## KO2 (Cmce, No. 64)
HSE06+D3 results
position of the strongest Raman peak (HSE06): 148 cm^-1
HSE06 differential Raman cross section per unit volume of the most intense peak above 50 cm⁻¹: 201.0 10⁻⁹ per cm and steradian
HSE06 Raman efficiency summed over all non-longitudinal modes above 50 cm⁻¹: 299.3 10⁻⁹ per cm and steradian
strongest-peak-to-total Raman area ratio A_peak/A_total (HSE06): 67 %
maximum phonon frequency ω_max at Γ (HSE06, no NAC): 1289 cm^-1
lab value: KO2 (I4/mmm): highest zone-centre phonon 1146 cm⁻¹ (single crystal, Raman)

## H4NI (P4/nmm, No. 129)
LDA results
volume: 12.1 A^3/atom

## Fm-3m NaF(100) on Pmn21 Te2SO7(010)
r²SCAN+rVV10 results
work of separation: 0.121 J/m^2
shortest distance across the interface: 2.38 Å
dipole-induced potential shift at the interface: -0.0825 eV

## TiNb2 (C2/m)
r²SCAN results
⟨q_Bader⟩(Ti): 0.81 e
⟨q_Bader⟩(Nb): -0.41 e

## Sc15MgC8 (P3m1)
r²SCAN results
total magnetic moment per atom: 0.05 μB per atom

## Fe3Si2O8 (P21/c, No. 14)
r²SCAN+U results
modulus of rigidity (G): 68.3 GPa
Young's modulus (Y): 175 GPa
Poisson's ratio σ: 0.28
crystal density: 4.08 g/cm3
bulk modulus (K): 125 GPa
elastic anisotropy (universal index): 0.41
lab value: density 4.09 g/cm³ (laihunite)

## Ca4MgS5 (Immm, No. 71), (105) surface plane, outermost layer Ca4MgS5, subsurface Ca4MgS5
r²SCAN results
out-of-plane displacement of outer calcium atoms (positive away from the slab centre): -0.03 Å
out-of-plane displacement of outer magnesium atoms (positive away from the slab centre): -0.27 Å

## CsNaZnH4 (P21/m, No. 11)
r²SCAN results
hull distance: 0.0 meV/atom
cohesive energy Ec: 2.08 eV per atom
crystal density: 3.14 g/cm3

## Na2CdGeSe4 (C2)
HSE06 results
calculated direct band gap: 2.45 eV
calculated fundamental gap including spin–orbit effects: 2.41 eV

## ScZrNi4In2 (P-6m2)
r²SCAN results
formation enthalpy: -0.41 eV per atom

## HfCuSn (P-62m, No. 189)
OFR2 results
remark: doubtful: the k-mesh, or the interpolation on it, may be too coarse
density of electronic states g(E) within roughly 0.2 eV on either side of the Fermi level: 0.455 states/eV per atom

## Ta4Nb3W2 (C2/m, No. 12)
r²SCAN results
product of resistivity and electron mean free path along the least favourable axis: 7.49 ×10⁻¹⁶ Ω m²

## TiS (P63/mmc, No. 194)
r²SCAN results
average volume of titanium atoms by Bader partitioning: 9.9 Å³
average volume of sulfur atoms by Bader partitioning: 19.8 Å³

## Na2AgF3 (Immm)
r²SCAN results
frequency of the lowest Γ-point optical mode (negative values denote imaginary frequencies): 77.76 cm^-1
average electronic part of the relative permittivity: 2.395
static refractive index n(0) averaged over directions: 1.548

## MgTiRh (P4/nmm, No. 129)
r²SCAN results
volume: 16.2 A^3/atom

## PNSe (P32, No. 145)
AM05 results
average electronic part of the relative permittivity: 7.258
static refractive index n(0) averaged over directions: 2.694
refractive index difference ne − no: -0.018

## MgTi (Cmme)
r²SCAN results
total magnetic moment per atom: 0.00 μB per atom

## Li2TaO3 (Immm, No. 71)
r²SCAN results
Drude plasma frequency: 4.05 eV
vF,rms: 5.54 ×10⁵ m/s
product of resistivity and mean free path: 17.9 ×10⁻¹⁶ Ω m²
lowest Drude plasma frequency: 0.85 eV
ħω_p (max): 5.99 eV
product of resistivity and electron mean free path along the most favourable axis: 9.41 ×10⁻¹⁶ Ω m²

## YMoN3 (P21/m), at 300 K
r²SCAN results
force from third-order IFCs as % of that from second-order IFCs at classical thermal displacements: 13
four-phonon percentage of the total scattering rate of heat-carrying phonons: 3
percentage contribution of tunneling to thermal conductivity: 1

## Cmc21 Rb2S3(100) on Pnma BaCu2S2(100)
r²SCAN+rVV10 with HSE06 band edges results
VBM of Rb2S3 relative to BaCu2S2: -0.10 eV
CBM of Rb2S3 relative to BaCu2S2: 0.27 eV

## Mg3ZnTe4 (P-43m), interstitial Ar
r²SCAN+rVV10 results
interstitial argon binding energy: -1.82 eV
partial atomic volume of a single added Ar atom: 24.6 Å³
difference in total cell magnetic moment (with minus without one interstitial Ar atom): 0.00 μB

## ITZO glass (In:Zn:Sn = 42:33:25)
r²SCAN with HSE06's shift results
remark: a learned potential made the glass
real part of the refractive index at 633 nm: 2.126

## vacancy-ordered double perovskite Cs2ZrBr6
HSE06+BSE results
Eb (lowest direct exciton): 1.720 eV
lowest bright exciton energy: 2.752 eV

## C5H9LuN2O8 (C2221, No. 20)
HSE06 results
calculated E_gap: 6.33 eV